First-principles data

Task: estimate the r2SCAN shifted to the HSE06 gap with spin–orbit coupling result for monoclinic Cs3Rb2I5 (space group C2/m).
Answer: refractive index at long wavelengths 1.70, electronic permittivity 2.89, refractive index at 589 nm 1.74, birefringence at long wavelengths 0.001, birefringence at 589 nm 0.002 and Abbe number 26

Q: What does r2SCAN+U shifted to the HSE06 gap give for orthorhombic Fr3TiF6 (space group Immm)?
A: The refractive index at long wavelengths is 1.57, the electronic permittivity is 2.47, the refractive index at 589 nm is 1.58, the birefringence at long wavelengths is 0.003, the birefringence at 589 nm is 0.003 and the onset of direct absorption at 1 per μm is 7.40 eV.

Task: estimate the r2SCAN+rVV10 shifted to the HSE06 gap result for rhombohedral KBiCu2Cl6 (space group R-3).
Answer: refractive index at long wavelengths 1.92, electronic permittivity 3.67, refractive index at 589 nm 2.00, birefringence at long wavelengths 0.164, birefringence at 589 nm 0.206 and Abbe number 14

Q: What does r2SCAN shifted to the HSE06 gap give for Ba(O2)2 (space group C2)?
A: The refractive index at long wavelengths is 1.84, the electronic permittivity is 3.37, the refractive index at 589 nm is 2.05, the birefringence at long wavelengths is 0.218, the birefringence at 589 nm is 0.310 and the onset of direct absorption at 1 per μm is 2.37 eV.

Task: estimate the r2SCAN+rVV10 shifted to the HSE06 gap result for tetragonal Rb2OsCl6 (space group I4/mmm).
Answer: refractive index at long wavelengths 1.91, electronic permittivity 3.66, refractive index at 589 nm 2.03, birefringence at long wavelengths 0.079, birefringence at 589 nm 0.145 and onset of direct absorption at 1 per μm 2.81 eV

Task: estimate the r2SCAN shifted to the HSE06 gap with spin–orbit coupling result for cubic Rb2CeUO6 (space group Fm-3m).
Answer: refractive index at long wavelengths 2.09, electronic permittivity 4.35, refractive index at 589 nm 2.17, Abbe number 17, onset of direct absorption at 1 per μm 3.61 eV and calculated onset above band gap 0.46 eV

Task: estimate the r2SCAN shifted to the HSE06 gap with spin–orbit coupling result for trigonal BiI3 (space group P-31m).
Answer: refractive index at long wavelengths 2.80, electronic permittivity 7.86, refractive index at 589 nm 3.74, birefringence at long wavelengths 0.125, birefringence at 589 nm 0.342 and onset of direct absorption at 1 per μm 1.63 eV
When BiI3 (R-3) is measured, the refractive index is 3.13 (single crystal, at 1000 nm), the electronic permittivity is 7.1 (in the basal plane) and the size of the birefringence is 0.22 (single crystal, at 1200 nm, 295 K, uniaxial negative).

Q: What does r2SCAN+rVV10 shifted to the HSE06 gap give for InAlSe3 (space group P61)?
A: The refractive index at long wavelengths is 2.52, the electronic permittivity is 6.33, the refractive index at 589 nm is 2.71, the birefringence at long wavelengths is 0.019, the birefringence at 589 nm is 0.029 and the onset of direct absorption at 1 per μm is 2.82 eV.